Simulation summary

r²SCAN run on InSnBi intermetallic (Pnma, #62), (010) in-plane biaxial strain of +1.5% finished: density of states N(E) averaged over approximately EF ± 0.4 eV = 0.531 states/eV per atom
HSE run on Ge (Cmmm) finished: density of states N(E) averaged over approximately EF ± 0.4 eV = 0.342 states/eV per atom, Γ-point frequency of the computational cell's topmost phonon branch = 163.9 1/cm
r²SCAN+rVV10 run on tetragonal zirconia(001) on Na4OI2(001) finished: separation work = 0.252 J/m^2, smallest cross-interface atomic separation = 2.62 Å, potential step due to the interface dipole = 0.460 eV
r²SCAN+rVV10 with HSE06 band edges run on InSiTe3 (C2/m, #12), V(Si) center, at the chemical potential limit most favorable to the defect (remark: further charges may be stable) finished: defect formation enthalpy with the Fermi energy at midgap = 1.13 eV
r²SCAN+U run on Sr3CaMnO6 (R-3c) finished: energy above the hull (EAH) = 0.0 meV/atom, ρ = 4.95 g/cc
r²SCAN run on zirconium cobalt copper silicide ZrCoCuSi2 (I-4m2, #119) finished: K0 = 169 GPa
r²SCAN run on LaBiO2Se (I4mm, #107) finished: enthalpy of formation = -2.22 eV/atom
r²SCAN run on TbCl2F (C2/c, #15) finished: elastic stiffness constant C44 = 45.5 GPa, elastic stiffness constant C55 = 21.4 GPa, elastic stiffness constant C66 = 35.6 GPa, elastic stiffness constant C15 = 10.8 GPa, elastic stiffness constant C25 = -14.5 GPa, elastic stiffness constant C35 = -7.2 GPa
GGA-PBEsol run on Ta2OsIr2NiZn2 (C2, #5) (remark: doubtful) finished: energy per atom referenced to the P-4m2 atomic arrangement = 6.814 meV/atom
r²SCAN+rVV10 run on C9H7NO4Zn (C2/c) (remark: without LO-TO splitting) finished: highest Γ-point phonon frequency = 3182 1/cm
HSE run on Sm(OH)2Br (P21/m, #11) (remark: 4f levels left out) finished: calculated min. direct gap = 5.39 eV
r²SCAN run on In2Ga4PSb5 (Cm, #8) finished: volume per atom = 29.3 Å^3/atom
r²SCAN run on PaVO4F (C2/m, #12) finished: electron DOS mass mde = 6.6 m_e, effective density of states at the conduction band edge at room temperature = 4.2e+20 cm^-3, splitting between the lowest CB and the next like-spin CB = 0.20 eV, effective mass of holes = 9.3 m_e, hole DOS mass mdh = 15 m_e, effective density of states in the valence band at room temperature = 1.5e+21 cm^-3
r²SCAN run on VNiIr2 intermetallic (P4/mmm, #123) finished: unscreened Drude plasma energy = 4.92 eV, smallest principal Drude plasma energy ħω_p = 4.69 eV, localized surface plasmon resonance quality factor −ε1/ε2 at 633 nm = 0.08, solar absorptivity of the opaque material = 31 %, luminous transmittance T_lum for a 10 nm thin film = 7 %, energy width ΔE of the hyperbolic window = 0.00 eV
r²SCAN+D3(BJ)-ATM run on C54 TiGe2 (Fddd, #70), (100) in-plane biaxial strain of +1% finished: density of states N(E) averaged over approximately EF ± 0.2 eV = 0.345 states/eV per atom, total energy per atom referenced to zero strain = 3.047 meV/atom, average in-plane stress (tensile positive) = 2.986 GPa
optB88-vdW run on monoclinic B2S3 finished: enthalpy of formation = -0.47 eV/atom; vs experimental value: formation enthalpy -252.3 kJ/mol (monoclinic, 298 K)
r²SCAN+rVV10 run on titanium diselenide (0001) on gold(111) finished: separation work = 0.840 J/m^2, smallest cross-interface atomic separation = 2.65 Å, contact potential difference Φ(TiSe2) − Φ(Au) = 0.207 eV
r²SCAN run on lead holmium tin sulfide Pb3Ho2Sn3S12 (Pmc21, #26) (remark: 4f levels left out) finished: calculated min. direct gap = 1.00 eV, calculated Eg (with SOC) = 0.97 eV, calculated lowest direct bandgap including spin-orbit interaction = 0.97 eV
r²SCAN run on calcium ferrite-type MgAl2O4 (Pnma), (201) surface, ending in Al over O finished: surface energy = 1.56 J/m^2; vs experimental value: MgAl2O4 (spinel, Fd-3m): mean surface energy 1.8 J/m² (surface enthalpy, average over faces, derived indirectly, oxide melt solution calorimetry)
r²SCAN run on Mg3Ag4Ge (I4/mmm) finished: electron occupation of the 4d subshell per silver atom = 9.9, normalized first moment of the occupied Ag 4d projected density of states about EF = -5.53 eV, electron occupation of the 4s subshell per germanium atom = 1.8, normalized first moment of the occupied Ge 4s projected density of states about EF = -8.44 eV, electron occupation of the 4p subshell per germanium atom = 3.7, normalized first moment of the occupied Ge 4p projected density of states about EF = -3.19 eV
HSE run on cesium barium tungsten oxide Cs2BaW2O8 (C2/c, #15) finished: calculated band gap Eg = 6.58 eV
r²SCAN run on Zr3Ti2Mn3 (R3m) finished: ρ = 6.12 g/cc, energy relative to the most stable decomposition products = 28 meV/atom, energy of cohesion = 4.58 eV/atom, DOS(EF) = 0.83 per eV per atom
r²SCAN run on bismuth indium tantalum oxide BiInTaO6 (P42nm, #102) finished: electron occupation of the 5p subshell per indium atom = 0.7, normalized first moment of the occupied In 5p projected density of states about EF = -4.36 eV, electron occupation of the 5d subshell per tantalum atom = 2.3, normalized first moment of the occupied Ta 5d projected density of states about EF = -4.47 eV, electron occupation of the 2p subshell per oxygen atom = 4.9, normalized first moment of the occupied O 2p projected density of states about EF = -3.23 eV
r²SCAN+rVV10 run on Hg2SnGeAs4 (I-4, #82) finished: DOS(EF) = 0.004 per eV per atom
r²SCAN run on Sc4Ga3Sn intermetallic (Pmm2, #25), 119Sn Mössbauer effect finished: isomeric shift of Sn referred to CaSnO3 or SnO2 = 1.80 mm/s, quadrupole splitting ΔEQ of Sn = 0.74 mm/s, EFG Vzz (Sn) = -8.97 ×10²¹ V/m², Sn-site field-gradient asymmetry parameter = 0.08
r²SCAN run on Sc3ZrCo2 intermetallic (Pmc21, #26) finished: interband ε2 at 3 eV = 19, interband ε2 at 5 eV = 8.0
r²SCAN run on AgBi2TeO8 (C2/m, #12) finished: electron occupation of the 4d subshell per silver atom = 9.2, normalized first moment of the occupied Ag 4d projected density of states about EF = -4.04 eV, electron occupation of the 6s subshell per bismuth atom = 1.6, normalized first moment of the occupied Bi 6s projected density of states about EF = -8.80 eV, electron occupation of the 6p subshell per bismuth atom = 1.2, normalized first moment of the occupied Bi 6p projected density of states about EF = -5.02 eV
r²SCAN run on Fe5Al6 intermetallic (Immm, #71), (100) face, Fe5Al6 termination above Fe5Al6 finished: WF = 4.47 eV
r²SCAN+U run on double perovskite Sr2CuTeO6 finished: volume per atom = 12.6 Å^3/atom; vs experimental value: volume 12.49 Å³/atom (diffraction)
r²SCAN+U shifted to the HSE06 gap run on gallium chromium fluoride GaCrF5 (C2/c, #15) finished: lowest photon energy with direct absorption coefficient α_dir ≥ 1 μm⁻¹ = 5.39 eV, calculated blueshift of the absorption onset from the bandgap = 1.75 eV, lowest photon energy with direct absorption coefficient α_dir ≥ 10 μm⁻¹ = 8.85 eV, α_direct at λ = 589 nm = 0.00 per μm, theoretical maximum power conversion efficiency of a 0.5 μm thick solar cell from direct absorption = 0.1 %
r²SCAN shifted to the HSE06 gap run on Y6C3SeS2 (C2/m, #12) finished: static index of refraction (electronic only) = 3.55, high-frequency relative permittivity = 12.6, real refractive index (589 nm) = 3.21, Δn(λ → ∞) = 0.310, birefringence value (Δn) at λ = 589 nm = 0.253, lowest photon energy with direct absorption coefficient α_dir ≥ 1 μm⁻¹ = 0.72 eV
r²SCAN run on barium strontium molybdenum oxide Ba2SrMoO6 (C2/m, #12) (remark: without LO-TO splitting) finished: highest Γ-point phonon frequency = 782 1/cm